monoclinic Na2Ca3PuS6 in C2/m, no. 12 by r2SCAN → volume 22.8 Å³ per atom
monoclinic Ti5Bi in P21/m, no. 11 by r2SCAN+rVV10 → volume 18.3 Å³ per atom
trigonal CsPbInCl6 in P312, no. 149, uniaxially strained by -2.4% along [11-20] by AM05 → volume 37.5 Å³ per atom
monoclinic RuZnSb6 in C2/m, no. 12 by r2SCAN+rVV10 → volume 26.3 Å³ per atom
rhombohedral LuCuO2 in R-3m, no. 166 by r2SCAN+U → volume 14.5 Å³ per atom
BaSrTlTaO6 in F-43m by PBEsol → volume 14.5 Å³ per atom
orthorhombic barium disilicide, uniaxially strained by +1% along [001] by PBEsol → volume 27.9 Å³ per atom [measured: unstrained BaSi2 (Pnma): volume = 29.03 Å³/atom (diffraction)]
hexagonal Zr3Cu2NiGa3 in P-62m, no. 189 by PBEsol → volume 15.6 Å³ per atom
orthorhombic Mg2ReC2 in Pnma, no. 62 by r2SCAN → volume 13.9 Å³ per atom
monoclinic MgGa2Si2As4 in C2/m, no. 12 by r2SCAN+rVV10 → volume 22.5 Å³ per atom
triclinic C26H18Cl6N2O2 in P-1, no. 2 by r2SCAN+rVV10 → volume 11.6 Å³ per atom
KAlTe2 in P42/m, -3% biaxial strain in the (001) plane by PBEsol → volume 43.8 Å³ per atom
monoclinic Ba4AlInSn2As2 in Pm, no. 6 by PBEsol → volume 35.6 Å³ per atom
YZr2Rh3 in P4/mmm by r2SCAN → volume 18.6 Å³ per atom
orthorhombic Ca6Pt5Ag in Cmmm, no. 65 by r2SCAN → volume 21.4 Å³ per atom
cubic MgScIr4 in F-43m, no. 216, uniaxially strained by +1% along [111] by r2SCAN → volume 16.5 Å³ per atom
ScHI2 in R3m by HSE06+D3(BJ) → volume 22.1 Å³ per atom
cubic LiMnCoSn in F-43m, no. 216 by r2SCAN → volume 14.3 Å³ per atom
rhombohedral ZrTeBrI in R3m, no. 160 by LDA → volume 30.2 Å³ per atom
orthorhombic Cu2ZnSnS2Te2 in Fmm2, no. 42 by PBEsol → volume 23.4 Å³ per atom
tetragonal BeGeN2 in P-4m2, no. 115 by r2SCAN+rVV10 → volume 9.2 Å³ per atom
triclinic C4H6O2S2 in P-1, no. 2 by r2SCAN+rVV10 → volume 10.3 Å³ per atom [measured: volume = 10.92 Å³/atom (153 K, diffraction)]
orthorhombic InAl3P2SbAs in Amm2, no. 38 by GFN1-xTB (tight binding) → volume 23.0 Å³ per atom
trigonal MgPb2S2Se in P-3m1, no. 164 by PBEsol → volume 23.8 Å³ per atom